Calculated properties

Mn$_{2}$CuO$_{6}$ (P-31m) by r2SCAN+U → magnetization 0.41 T, spin polarization at E$_{F}$ 100 %
Cs3Bi2PuTe6 (C2/m) by r2SCAN+rVV10 shifted to the HSE06 gap → theoretical absorption threshold measured from the band-gap energy 0.25 eV, threshold energy for direct absorption of 10 per micrometer 3.18 eV, direct absorption coefficient at 589 nm 0.00 per μm, theoretical maximum power conversion efficiency of a 0.5 μm thick solar cell from direct absorption 9.0 %
Pd$_{7}$Se$_{2}$ (001)/GaAs (110) interface by r2SCAN+rVV10 → closest atomic contact across the interface 2.40 angstrom, interfacial dipole shift 0.27 eV
CdZn(SCN)4 (I-4) by r2SCAN → ratio of bulk modulus to shear modulus 1.96, longitudinal sound velocity 2.46 km s⁻¹, transverse elastic wave velocity v$_{t}$ 1.35 km s⁻¹, mean sound speed 1.51 km s⁻¹, Debye temperature T$_{D}$ 165 K, theoretical minimum κ$_{L}$ 0.39 W/(m·K)
ThGeTe (I4/mmm), electrons by r2SCAN+SOC (remark: The undoped crystal's own electrons and holes change the coefficient by 10 μV/K or more up to 10²¹ per cm³ at 300 K, up to 10²¹ at 600 K and up to 10²¹ at 900 K, and the second set's often at heavier doping and lower temperature too. Those values hang on the overlap, and on giving electrons and holes the same relaxation time. r2SCAN can close a real gap. HSE06 gives these bands no gap) → Seebeck coefficient at 600 K and a carrier concentration of 1e+18 cm⁻³ -19 μV/K
SnMnZnO$_{4}$ (P4$_{1}$22) by r2SCAN+U → energy above hull (E$_{hull}$) 11 meV/atom, density 5.97 g/cm³, ΔH$_{f}$ (incl. SOC) -1.892 eV/atom
(01-18)-oriented CuSiAsS surface (R3m) by r2SCAN (remark: may be polar) → surface energy 0.70 J/m^2
RbK3O2 (P-4m2) by r2SCAN → nearest-neighbour K–O distance 2.78 angstrom, nearest-neighbour Rb–O distance 2.83 angstrom
BaSrAgGe (R3m) by PET-MAD-S 1.6 (machine-learned potential) → softest optical mode frequency at q = 0 (negative if unstable) 67.38 cm⁻¹
MgHgZn2S4 (I-42m), holes by HSE06+SOC → Seebeck coefficient at 300 K and a carrier concentration of 1e+18 cm⁻³ 579 μV/K, Seebeck coefficient at 300 K and a carrier concentration of 1e+19 cm⁻³ 383 μV/K, Seebeck coefficient at 300 K and a carrier concentration of 1e+20 cm⁻³ 202 μV/K, Seebeck coefficient at 300 K and a carrier concentration of 1e+21 cm⁻³ 78 μV/K
P$_{2}$N$_{7}$H$_{12}$Br (P-1) by r2SCAN+rVV10 shifted to the HSE06 gap → threshold energy for direct absorption of 1 per micrometer 6.45 eV, theoretical absorption threshold measured from the band-gap energy 0.45 eV, threshold energy for direct absorption of 10 per micrometer 7.29 eV, direct absorption coefficient at 589 nm 0.00 per μm, theoretical maximum power conversion efficiency of a 0.5 μm thick solar cell from direct absorption 0.0 %
Bi2MnSnO6 (R3) by r2SCAN+SOC → MAE per unit volume 0.029 MJ/m³, magnetic anisotropy energy (MAE) 0.025 meV per magnetic atom
Sr$_{2}$Sb$_{2}$O$_{5}$ (Pnma) by r2SCAN → ratio of bulk modulus to shear modulus 1.77, longitudinal sound velocity 4.13 km s⁻¹, transverse elastic wave velocity v$_{t}$ 2.34 km s⁻¹, mean sound speed 2.61 km s⁻¹, Debye temperature T$_{D}$ 294 K, theoretical minimum κ$_{L}$ 0.71 W/(m·K)
InNi$_{8}$Ca$_{3}$ (R3m), at 5 gigapascals by SOGGA → average DOS within approximately ±0.4 eV of the Fermi level 0.813 states/eV per atom
Lu2MoO6 (I-42m), (101) surface, 3.9 Å film by r2SCAN+rVV10 → surface energy 0.81 J/m^2
Na$_{2}$S (P6$_{3}$/mmc) by r2SCAN → ΔE(VB1–VB2) 0.67 eV
Ca3As2P (P-62m) by HSE06 → theoretical E$_{g}$^dir 1.68 eV, bandgap calculated with spin–orbit coupling (SOC) 0.40 eV
Zn$_{15}$Cu$_{2}$Y$_{2}$ (R-3m) by r2SCAN → volume 15.2 Å³/atom
(100)-oriented Al$_{2}$Tb$_{3}$ surface (P4$_{2}$/mnm), 2 Al termination above Tb by r2SCAN → work function 3.36 eV
(001)-oriented Zn$_{3}$PtBa$_{2}$ surface (Fmmm), a half-occupied layer of Ba termination above 2 Zn by r2SCAN → average surface stress (f$_{xx}$ + f$_{yy}$)/2 (positive in tension) 0.0 N/m
AgY$_{4}$Mg$_{3}$ (P4/mmm), biaxially strained by -1.5% in the (110) plane by PET-OMat-S (machine-learned potential) → volume 25.9 Å³/atom
YIn2 (I41/amd) by r2SCAN → bulk modulus K 60 GPa
CoNdSi$_{3}$ (I4mm) by r2SCAN (remark: metallic, and in good metals electrons carry most of the heat) → electronic heat conductivity λ$_{e}$ at 300 K by the Wiedemann–Franz–Lorenz law 29 W/(m·K), ratio of bulk modulus to shear modulus 1.65, longitudinal sound velocity 6.23 km s⁻¹, transverse elastic wave velocity v$_{t}$ 3.61 km s⁻¹, mean sound speed 4.00 km s⁻¹, Debye temperature T$_{D}$ 471 K, theoretical minimum κ$_{L}$ 1.2 W/(m·K)
HfP$_{2}$S$_{8}$ (P-4n2) by HSE06 → theoretical band gap 2.49 eV
(001)-oriented Zn$_{3}$AuLa surface (Cmcm), a half-occupied layer of Zn termination above LaAuZn by r2SCAN → surface energy 1.10 J/m^2
In$_{3}$Au (Pmm2) by HSE12s → theoretical band gap 0.00 eV
InNaO$_{2}$ (R-3m) by r2SCAN → cell parameter a 3.244 angstrom, c 16.353 angstrom; vs experiment: a = 3.235 Å (rhombohedral delafossite, hexagonal setting)
AgBC4N4 (P-43m) by r2SCAN → softest optical mode frequency at q = 0 (negative if unstable) 38.48 cm⁻¹, ε$_{∞}$ (isotropic average) 2.436, long-wavelength index of refraction (isotropic average) 1.561, birefringence (n$_{e}$ − n$_{o}$) 0.000
Sm$_{2}$O$_{2}$S (0001)/Ge (111) interface by r2SCAN+rVV10 → interface separation energy 0.628 J/m^2, closest atomic contact across the interface 1.89 angstrom, interfacial dipole shift -2.08 eV
(110)-oriented CdBa$_{2}$P$_{2}$ surface (Cmc2$_{1}$), film thickness 12.9 Å by r2SCAN → VBM depth below vacuum 2.58 eV
VNIF3 (P-1) by HSE06+D3(BJ) (remark: doubtful) → m$_{h}$* (harmonic average over directions) 2.858 m0
Pd$_{8}$ZrMg$_{2}$ (C2/m) by r2SCAN → E$_{f}$ -0.60 eV/atom